Computed values

GaB$_{3}$As$_{2}$BiSb (Cm, No. 8) by DFT (r2SCAN) -> mean atomic volume 18.9 A^3/atom
CaCsBN$_{2}$ (I-4m2, No. 119) by DFT (PBEsol) -> mean atomic volume 24.0 A^3/atom
TiNbC (R3m) by DFT (r2SCAN) -> mean atomic volume 13.7 A^3/atom
ordered Ta$_{0.5}$Nb$_{0.5}$As$_{2}$ (Cm, No. 8) by HISS+SOC -> mean atomic volume 17.7 A^3/atom
TlZnBr3 (P1) by r²SCAN+rVV10 -> mean atomic volume 30.9 A^3/atom
SbNbO$_{4}$ (Cmc2$_{1}$, No. 36), biaxially strained by -1.6% in the (001) plane by hybrid DFT (HSE06) -> mean atomic volume 13.8 A^3/atom [measured: unstrained SbNbO4 (Pna21): volume = 13.47 Å³/atom (diffraction)]
TaAlCsSi$_{2}$N$_{5}$ (P3, No. 143) by r²SCAN+rVV10 -> mean atomic volume 18.9 A^3/atom
L21 InTiPd$_{2}$ by DFT-LDA -> mean atomic volume 15.6 A^3/atom
CuPt$_{3}$Co$_{2}$ (P4/mmm, No. 123) by DFT (r2SCAN) -> mean atomic volume 13.4 A^3/atom
Ca$_{3}$C$_{3}$I$_{2}$ (Cmcm, No. 63) by DFT (r2SCAN) -> mean atomic volume 22.4 A^3/atom
Zn$_{2}$Pt$_{2}$Mg (P4/mbm, No. 127) by DFT (r2SCAN) -> mean atomic volume 15.3 A^3/atom
CuTiO$_{5}$Te (P2$_{1}$/c, No. 14) by r²SCAN+rVV10 -> mean atomic volume 11.8 A^3/atom
Ga$_{4}$Ni$_{3}$CoGe$_{4}$ (I-42m, No. 121), -3.6% strain applied along the [110] axis by hybrid DFT (HSE06) -> mean atomic volume 14.1 A^3/atom
InPdAu$_{2}$Sb (P3m1, No. 156) by rVV10 -> mean atomic volume 23.2 A^3/atom
GaPb$_{2}$CsCl$_{8}$ (P-1, No. 2) by r²SCAN+rVV10 -> mean atomic volume 28.7 A^3/atom
Mo3WRu10Cu2 (Imm2) by DFT (PBEsol) -> mean atomic volume 13.6 A^3/atom
CuRh$_{4}$V$_{3}$ (Pmma, No. 51) by DFT (r2SCAN) -> mean atomic volume 13.3 A^3/atom
Li$_{2}$H$_{3}$IO$_{6}$ (P6$_{3}$, No. 173) by r²SCAN+rVV10 -> mean atomic volume 9.0 A^3/atom
Ga$_{2}$SiTe$_{5}$ (Pnnm, No. 58) by r²SCAN+rVV10 -> mean atomic volume 32.3 A^3/atom
MoV$_{6}$Ge (Cmmm, No. 65) by DFT (r2SCAN) -> mean atomic volume 13.5 A^3/atom
InPt$_{2}$Ta$_{2}$ (I4/mmm, No. 139) by PET-OMAD-S (machine-learned potential) -> mean atomic volume 17.5 A^3/atom
MoAl$_{2}$Ba$_{3}$O$_{9}$ (P-3m1, No. 164) by hybrid DFT (HSE06) -> mean atomic volume 12.3 A^3/atom
Ga$_{0.633}$Mn$_{0.367}$Sb (F-43m, No. 216), random alloy by r²SCAN+rVV10 -> mean atomic volume 28.8 A^3/atom
Ti$_{8}$Sb (I4/mmm, No. 139) by DFT (r2SCAN) -> mean atomic volume 17.6 A^3/atom
ZnCu$_{2}$Sr$_{2}$O$_{2}$Se$_{2}$ (I4/mmm, No. 139) by DFT (r2SCAN) -> mean atomic volume 16.9 A^3/atom
Ca3PtAg2 (Cmmm) by DFT (r2SCAN) -> mean atomic volume 23.5 A^3/atom
CrNiF$_{6}$ (R-3, No. 148) by MACE-MPA-0 (machine-learned potential) -> mean atomic volume 13.4 A^3/atom
Ta$_{4}$Si (Fmmm, No. 69) by DFT (r2SCAN) -> mean atomic volume 17.1 A^3/atom
Ga2SSe2 (C2/m) by PET-MAD-S 1.6 (machine-learned potential) -> mean atomic volume 21.8 A^3/atom
Fe$_{2}$BP$_{3}$O$_{12}$ (P6$_{3}$/m, No. 176) by r²SCAN+U -> mean atomic volume 11.6 A^3/atom [measured: volume = 11.49 Å³/atom (293 K, diffraction)]
Bi$_{2}$RaF$_{12}$ (P1, No. 1) by DFT (r2SCAN) -> mean atomic volume 16.9 A^3/atom
BSiPN$_{4}$ (R3, No. 146) by DFT (r2SCAN) -> mean atomic volume 11.7 A^3/atom